Simulation summary

r²SCAN+rVV10 gives Zr2S3Te (space group P3m1) a ΔHf of -1.66 eV atom⁻¹.
r²SCAN+rVV10 predicts that Al4SbAs3 (space group P-43m) has an energy above the convex hull of 30 meV atom⁻¹, a cohesive energy of 3.85 eV atom⁻¹, a crystallographic density Dx of 3.89 g/cc and an E_form (SOC) of -0.485 eV atom⁻¹.
DFT (r2SCAN) gives trigonal lithium americium arsenide (Li3AmAs2) (space group P-3m1, #164) an average Bader volume per Li atom of 3.6 Å^3, an average Bader volume per Am atom of 22.4 Å^3 and an average Bader volume per As atom of 38.0 Å^3.
DFT (r2SCAN) predicts that tetragonal intermetallic Nb2Ni9Ga (space group P4/mmm, #123) has a Fermi-level density of states of 0.65 per eV per atom.
r²SCAN+rVV10 gives BaAu2AlSe4 (space group I222) a DOS-weighted average of E − EF over occupied Se 4p states of -2.66 eV.
DFT (r2SCAN) gives tetragonal barium rhodium oxide (Ba3RhO5) (space group P4/mbm, #127) an incompressibility of 77 GPa.
hybrid DFT (HSE06) predicts that the (11-20) surface plane of rhombohedral magnesium lanthanum tin oxide (MgLa2SnO6) (space group R-3, #148) (8.5 Å film) has a mean NN distance of 2.074 Å, a vertical distance between the film's topmost and bottommost nuclei of 7.750 Å and a shortest interatomic distance d_min of 1.977 Å.
r²SCAN+rVV10 gives Cs2TeBr4Cl2 (space group I4/mmm) a pressure coefficient of the band gap dE_g/dP of -145 meV/GPa, a calculated change in band gap per unit volumetric strain of 2.22 eV, a calculated direct-gap volume deformation potential aV of 1.18 eV and a K of 15.3 GPa.
r²SCAN+DMFT at 600 K with a fixed double counting, paramagnetic gives rhombohedral ordered Hf0.5Ti0.5Mn2 (space group R3m, #160) (double counting: fixed, bands: r2scan, kelvin: 600) a DMFT spectral gap in the paramagnetic state of 0.0 eV, a largest screened local moment along one axis from paramagnetic DMFT of 0.89 Bohr magnetons and a highest DMFT-calculated instantaneous local moment along the quantization axis of 2.23 Bohr magnetons.
DFT (r2SCAN) gives Hf2Pd2GaSb (space group I-42d) an absolute value of the nuclear quadrupole coupling constant of gallium of 5.03 MHz, a maximum gallium nuclear quadrupole resonance (NQR) frequency of 2.52 MHz, a Vzz at the Sb nucleus of 2.13 ×10²¹ V/m², an antimony electric field gradient (EFG) asymmetry parameter of 0.00, an absolute value of the nuclear quadrupole coupling constant of antimony of 27.9 MHz and a maximum antimony nuclear quadrupole resonance (NQR) frequency of 8.37 MHz.
r²SCAN+rVV10 with HSE06 band edges predicts that Pnma Mg2SiO4(100) on Immm RbO(011) has a valence band offset Ev(Mg2SiO4) − Ev(RbO) of -2.35 eV and a conduction band offset Ec(Mg2SiO4) − Ec(RbO) of 0.934 eV.
DFT (r2SCAN) predicts that Ti2Ir6B (space group Fm-3m) has a volume per atom of 13.8 A^3/atom.
r²SCAN+rVV10 predicts that tetragonal intermetallic CaYBi (space group I4/mmm, #139) has a partial DOS of Ca 3d states at EF per eV and Ca atom of 0.22, a partial DOS of Y 4d states at EF per eV and Y atom of 0.84, a partial DOS of Bi 6s states at EF per eV and Bi atom of 0.005 and a partial DOS of Bi 6p states at EF per eV and Bi atom of 0.070.
DFT (r2SCAN) predicts that a film with its surfaces parallel to the (110) planes of intermetallic TiFe2Rh (about 8 Å thick, with Mn for the outermost Fe) (remark: doubtful) has a calculated bandgap of 0.00 eV.
r²SCAN+D4 predicts that tetragonal silver gallium sulfide has a lowest zone-center optical phonon frequency (negative if imaginary) of 32.17 cm^-1, a mean clamped-ion dielectric constant of 6.252 and an orientationally averaged refractive index in the long-wavelength limit of 2.500. As measured, it has an electronic permittivity of 5.7 (optical reflectivity) and a refractive index of 2.32 (chalcopyrite).
r²SCANh gives cubic Sr15PbGe16O48 (space group Fm-3m, #225) a ΔHf of -2.39 eV atom⁻¹.
hybrid DFT (HSE06) gives triclinic calcium manganese tantalum oxide (Ca2MnTaO6) (space group P-1, #2) a calculated minimum vertical gap between the valence and conduction bands of 3.09 eV and a calculated band gap with SOC of 3.09 eV.
DFT (r2SCAN) predicts that a V_{Sn}× center in rhombohedral MgSn(BO3)2 (space group R-3, #148) (Sn-rich) has an unrelaxed defect formation energy of 13.02 eV.
r²SCAN+U predicts that tetragonal potassium barium uranium fluoride (K2BaUF8) (space group I-4m2, #119) has a net magnetization of 0.17 Bohr magnetons per atom.
r²SCAN+rVV10 predicts that triclinic C22H20N6O10Zn (space group P-1, #2) has a mean Bader charge on zinc atoms of 1.40 e, a mean Bader charge on carbon atoms of 0.59 e, a mean Bader charge on oxygen atoms of -1.25 e, a mean Bader charge on nitrogen atoms of -1.33 e and a mean Bader charge on hydrogen atoms of 0.31 e.
hybrid DFT (HSE06) predicts that ecandrewsite (zinc metatitanate) has a volume per atom of 10.4 A^3/atom.
r²SCAN+rVV10 predicts that tetragonal rubidium ytterbium magnesium antimonide (Rb2YbMgSb2) (space group P-4m2, #115) has a DOS-weighted average of E − E_VBM over occupied Sb 5s states of -9.41 eV, a Sb 5p electron count per atom (filled states) of 4.4 and a DOS-weighted average of E − E_VBM over occupied Sb 5p states of -2.47 eV.
r²SCAN+rVV10 gives a TaN(11-20) (P-6m2)/ScAl3N4(010) [wurtzite (11-20)] junction a closest atomic contact across the interface of 1.94 Å and an interface dipole potential of 1.46 eV.
PBEsol+D3(BJ) gives triclinic C7H10O5 (space group P1, #1) a calculated bandgap of 4.70 eV.
r²SCAN+rVV10 predicts that triclinic rubidium mercury technetium bromide (RbHg2TcBr8) (space group P-1, #2) has a Br 4p electron count per atom (filled states) of 5.4 and a DOS-weighted average of E − E_VBM over occupied Br 4p states of -3.07 eV.
SevenNet-0 (machine-learned potential) gives La3Ni2O6 (space group I4/mmm) (+1.2% biaxial strain in the (001) plane) an energy difference ΔE with respect to the unstrained lattice of 2.494 meV atom⁻¹ and an average in-plane stress (tensile positive) of 2.278 GPa.
r²SCAN+rVV10 predicts that AuAsSe (space group Pca21) has an elastic stiffness C11 of 34.6 GPa, an elastic stiffness C12 of 23.6 GPa, an elastic stiffness C13 of 32.7 GPa, an elastic stiffness C22 of 163 GPa, an elastic stiffness C23 of 25.8 GPa and an elastic stiffness C33 of 131 GPa.
r²SCAN+rVV10 gives Tl3Sc3PaS8 (space group R-3m) (at 600 K) a median group velocity vg of the heat carriers in the most thermally resistive direction of 1.0 km s⁻¹ and a τ_median of heat carriers along the axis of smallest κ of 5.6 ps.
DFT (r2SCAN) predicts that SrPdPtSn (space group R3m) has a Fermi-level DOS including spin-orbit effects of 0.46 per eV per atom.
hybrid DFT (HSE06) gives trigonal barium indium chromium fluoride (BaInCrF6) (space group P3m1, #156) a calculated bandgap of 4.01 eV.
r²SCAN+rVV10 gives monoclinic barium silver selenide (Ba2Ag2Se3) (space group C2/m, #12) an energy spacing of the two uppermost valence bands of 0.06 eV.
r²SCAN+rVV10 with HSE06 band edges predicts that Tb on Sn's site in Janus SnSeS (space group P3m1) (in the growth that favours it most) (remark: further charges may be stable) has a formation energy with the Fermi level at midgap of 1.37 eV.